The first ionization energy is 1251 kJ/mol for Cl, 1521 kJ/mol for Ar, 419 kJ/mol for K, 590 kJ/mol for Ca, 633 kJ/mol for Sc and 659 kJ/mol for Ti.